compound  symmetry  system  theory  remark  result  measured
Sc$_2$TiTaN$_4$  P2/m  -  r2SCAN  -  nearest neighbours (Ta–N) 2.16 Å; nearest neighbours (Ti–N) 2.16 Å; nearest neighbours (Sc–N) 2.22 Å  -
LaCoO3  P-1  -  r2SCAN+U  -  energy of formation -2.55 eV/atom  LaCoO3 (R-3c): formation enthalpy -1232 kJ/mol (powder, 298.15 K, acid solution calorimetry)
Rb$_2$LuGaBrCl$_5$  P1  -  HSE06  doubtful: the cell and its end members may not have kept one structure  energy of mixing from Rb2LuGaBr6 and Rb2LuGaCl6 in the R-3 structure -1.548 meV/atom  -
Pd$_6$AgSn  P4/mmm  -  r2SCAN  -  volume 15.7 Å³/atom  -
Ca$_2$Ni$_3$IrSi$_4$  P$\bar{4}$m2  -  r2SCAN  -  states at Fermi level with spin-orbit coupling 0.36 per eV per atom; cohesive energy with spin-orbit coupling 5.02 eV/atom  -
Cu2PS4  I-42m  -  r2SCAN  -  volume 19.5 Å³/atom  -
Sc2Ni2In  P4/mbm  -  r2SCAN  -  states at the Fermi level 0.53 per eV per atom  -
L12 Cu$_3$Ag  Pm$\bar{3}$m  -  r2SCAN  -  plasma energy 8.5 eV; root mean square Fermi speed 1.14 ×10⁶ m/s; states of both spins at Fermi level 0.28 per eV per atom; electron phonon coupling lambda 0.16; transport electron phonon coupling 0.16; phonon energy below which half of the transport coupling lies 14 meV  -
Na$_2$TlCeI$_6$  R3  -  r2SCAN+U  -  mean Bader charge (Na) 0.87 e; mean Bader charge (Tl) 0.63 e; mean Bader charge (Ce) 1.88 e; mean Bader charge (I) -0.71 e  -
ThOTe  P4/nmm  -  r2SCAN  -  mean longitudinal polar phonon 34 meV  -
AlTaO4  C2/m  -  r2SCAN  -  energy above hull 7 meV/atom; cohesive energy 7.02 eV/atom; density 6.41 g/cm³; formation energy with spin-orbit coupling -3.199 eV/atom  AlTaO4 (alumotantite, Pbcn): density 7.47 g/cm³
Zr2AgIn  Pmmm  -  WC  -  density of states within about 0.2 eV of the Fermi level 0.884 states/eV per atom; mean Fermi velocity 4.263 10⁵ m/s  -
P63/mmc V2AlC(0001) on P212121 BaGeO3(001)  -  -  r2SCAN+rVV10  this method failed a lab check: work of separation  work of separation 1.81 J/m²  -
Y5CuAg4  P4/mmm  -  r2SCAN  -  volume 23.2 Å³/atom  -
In(TeO3)Cl  P21/c  electrons  HSE06+SOC  -  Seebeck coefficient at 600 K (doping 1e+18 per cm³) -648 μV/K; Seebeck coefficient at 600 K (doping 1e+19 per cm³) -451 μV/K; Seebeck coefficient at 600 K (doping 1e+20 per cm³) -264 μV/K; Seebeck coefficient at 600 K (doping 1e+21 per cm³) -119 μV/K  -
FeNi9Si2  P4/mmm  -  r2SCAN  -  interband ε2 (0.5 eV) 47; interband ε2 (0.75 eV) 67; interband ε2 (1 eV) 72; interband ε2 (1.25 eV) 66; interband ε2 (1.5 eV) 47; interband ε2 (2 eV) 29  -
Sr$_3$PoSe$_2$  P$\bar{3}$m1  -  r2SCAN+rVV10 shifted to the HSE06 gap  -  refractive index at long wavelengths 2.32; electronic permittivity 5.40; refractive index at 589 nm 2.50; birefringence at long wavelengths 0.003; birefringence at 589 nm 0.015; onset of direct absorption at 1 per μm 2.68 eV  -
Ru$_2$Ir$_9$Co  P4/mmm  biaxial ε$_∥$ = -1.2%, (001) plane  MS1  doubtful  largest spin moment on one atom 1.668 μB  -
Bi12SiO20  I23  Eu on Bi's site  r2SCAN with HSE06 band edges  -  unpaired electrons (charge 0) 6; unpaired electrons (charge -1) 7  -
Ni$_2$Mn$_3$O$_8$  Pmn2$_1$  -  r2SCAN+U  -  energy of formation -1.66 eV/atom  -
Ir$_2$Si on Si(110), with Cl segregation  -  -  r2SCAN with HSE06 band edges  this method failed its lab check  electron barrier 0.39 eV; hole barrier 0.73 eV  -
ZnAl$_2$O$_4$ spinel  -  -  r2SCAN+D4  -  volume 9.3 Å³/atom  volume 9.46 Å³/atom (diffraction)
Nb$_5$Ru$_{10}$AlB$_4$  P4/m  -  r2SCAN  -  states at the Fermi level 0.29 per eV per atom  -
HfZrNb$_2$Ga$_2$  I4mm  -  PET-MAD-S 1.6 (machine-learned potential)  -  energy relative to the P4/mmm order -0.160 meV/atom  -